Simulation summary

Crystal  Space group  Case  Method  Remark  Result  measured
magnesium gallium fluoride (MgGaF₅)  P-1  -  r2SCAN0  -  high-frequency dielectric constant 1.95; lowest zone-centre optical mode frequency -162 cm^-1; frequency of the highest optical mode at the Γ point (LO–TO splitting included) 765 cm^-1  -
Sc4PdGa3  Pmm2  -  r2SCAN  -  shear modulus μ 45.3 GPa; Young's modulus of elasticity 116 GPa; Poisson's ratio (μ) 0.28; crystallographic density Dx 5.33 g/cm3; B 87.0 GPa; AU 1.6  -
strontium yttrium bromide (SrYBr₅)  P2₁/m  -  r2SCAN+rVV10 shifted to the HSE06 gap  -  long-wavelength index of refraction 1.89; high-frequency dielectric constant 3.57; real refractive index (589 nm) 1.93; Δn(λ → ∞) 0.025; birefringence at 589 nm 0.028; Abbe number 28  -
monoclinic HfO₂  P2₁/c  Cu–Si complex (Cuᵢ–Si_Hf)  HSE06  shallow levels aren't counted  highest charge state in which the defect is stable 3 e; lowest stable charge state -1 e  -
Au4InBi2Sb  I4/mmm  -  r2SCAN+rVV10  metallic, and in good metals electrons carry most of the heat  B/G 5.26; longitudinal sound velocity 2.93 km s⁻¹; sound velocity vT (shear mode) 1.14 km s⁻¹; mean sound speed 1.29 km s⁻¹; θ_Debye 134 K; amorphous limit of the lattice thermal conductivity 0.35 W/m-K  -
CuAlO(AsO4)  P21/c  at 300 K  r2SCAN  -  50% thermal conductivity accumulation frequency at 100 nm grain size 69 cm^-1; 90% thermal conductivity accumulation frequency at 100 nm grain size 235 cm^-1  -
KNiSe₂O₈  P-1  -  r2SCAN+U  -  TN 7.1 K; mean-field transition temperature TMF 17 K; θCW 4.5 K; magnon bandwidth 14 meV; spin-wave velocity vsw (maximum) 3.7 km s⁻¹  -
Bi₂BaB₄O₁₀  P2₁/c  Be-on-B substitution, site 4e, (x, y, z) = (0.2, 0.13, 0.66), μ limit with the lowest defect E_form  r2SCAN with HSE06 band edges  further charges may be stable  midgap formation energy 0.08 eV  -
lutetium niobium oxide (Lu₃NbO₇)  Cmcm  constrained to the La₃NbO₇ lattice  DD-RSH-CAM+SOC  -  calculated minimum direct band gap 5.474 eV  unstrained Lu3NbO7 (alloy, Fm-3m): band gap = 3.8 eV (absorption edge in optical transmission)
TiSrTeO₆  P-31c  temperature: 300 K  r2SCAN  -  50% thermal conductivity accumulation frequency at 100 nm grain size 75 cm^-1; 90% thermal conductivity accumulation frequency at 100 nm grain size 219 cm^-1  -
indium tin oxide (In₂SnO₅)  Cmcm  -  r2SCAN  -  crystallographic density Dx 6.29 g/cm3; energy relative to competing phases 58 meV atom⁻¹; atomization energy per atom 4.58 eV per atom  -
(001)-oriented Ba₆Si₂O surface  P2₁/c  O-terminated, with 2 Ba beneath, from the bulk band edges  HSE06  -  VBM depth below vacuum 2.1 eV  -
amorphous Ti50Hf33Al17 oxide  -  -  r2SCAN+rVV10  a learned potential made the glass  average BEC of Al 3.17 e; average BEC of Hf 5.26 e; average BEC of O -2.45 e; average BEC of Ti 4.86 e  -
MgPt2Al  Fm-3m  -  r2SCAN  -  electron occupation of the 5d subshell per platinum atom 9.2; centre of gravity of the occupied Pt 5d states with respect to the Fermi energy -3.91 eV; electron occupation of the 3p subshell per aluminum atom 2.5; centre of gravity of the occupied Al 3p states with respect to the Fermi energy -4.50 eV  -
ZnNa₂Si₃O₈  P2₁  -  r2SCAN  signs depend on the cell's orientation  Pockels coefficient r32 -0.30 pm/V; Pockels coefficient r12 -0.28 pm/V; Pockels coefficient r61 -0.25 pm/V; Pockels coefficient r22 0.16 pm/V; Pockels coefficient r52 -0.15 pm/V; Pockels coefficient r41 -0.15 pm/V  -
(010)-oriented intermetallic Pt₆Cu₅Al surface  Cmmm  film 5.9 angstroms in thickness  r2SCAN  -  surface energy per unit area 2.0 J/m2  -
garnet-type Fe₂Mn₃Ge₃O₁₂  -  -  r2SCAN+U  -  vibrational Helmholtz free energy at 50 K 67 meV atom⁻¹; vibrational Helmholtz free energy at 100 K 65 meV atom⁻¹; vibrational Helmholtz free energy at 200 K 56 meV atom⁻¹; vibrational Helmholtz free energy at 298 K 38 meV atom⁻¹; vibrational Helmholtz free energy at 600 K -50 meV atom⁻¹; vibrational Helmholtz free energy at 1000 K -222 meV atom⁻¹  -
intermetallic Ti₃Ru₂Rh  P4/mmm  -  r2SCAN  -  ε1 at 633 nm 15; imaginary relative permittivity (2nk) at 633 nm 28  -
Rb2CrTiS4  Fddd  -  r2SCAN+rVV10  -  Vzz at the Rb nucleus 3.01 ×10²¹ V/m²; EFG asymmetry (Rb) 0.03; magnitude of e²qQ/h at the Rb site 9.72 MHz; highest nuclear quadrupole resonance frequency of rubidium 4.86 MHz; Vzz at the Cr nucleus 3.63 ×10²¹ V/m²; EFG asymmetry (Cr) 0.87  -
aluminum selenide (Al₂Se₃)  Cc  -  PBEsol  -  static dielectric constant κ 10  -
CuTi₁₂Li₇B₃₂Cl  R3m  -  r2SCAN  -  formation energy from the elements -0.9 eV per atom  -
a-Ge₀.₄₇Te₀.₂₅Se₀.₂₈  -  -  r2SCAN+rVV10  a learned potential made the glass  harmonic specific heat at 100 K 0.211 J/g·K; harmonic specific heat at 150 K 0.244 J/g·K; harmonic specific heat at 200 K 0.260 J/g·K; harmonic specific heat at 250 K 0.267 J/g·K; harmonic specific heat at 300 K 0.272 J/g·K; harmonic specific heat at 400 K 0.277 J/g·K  -
Mg2ZnN2  I4/mmm  electrons  r2SCAN with spin–orbit coupling  The undoped crystal's own electrons and holes change the coefficient by 10 μV/K or more up to 10¹⁸ per cm³ at 600 K and up to 10¹⁹ at 900 K, and the second set's often at heavier doping and lower temperature too. Those values hang on the gap, and on giving electrons and holes the same relaxation time. r2SCAN usually makes a gap too narrow. HSE06 gives these bands a gap of 1.33 eV  thermoelectric power (TEP) at 600 K with doping of 1e+18 per cubic centimetre -570 μV K⁻¹; thermoelectric power (TEP) at 600 K with doping of 1e+19 per cubic centimetre -406 μV K⁻¹; thermoelectric power (TEP) at 600 K with doping of 1e+20 per cubic centimetre -216 μV K⁻¹; thermoelectric power (TEP) at 600 K with doping of 1e+21 per cubic centimetre -75 μV K⁻¹  -
intermetallic SrMg₆Al₂  P4/mmm  -  PBEsol  without LO-TO splitting  highest Γ-point phonon frequency 323 cm^-1  -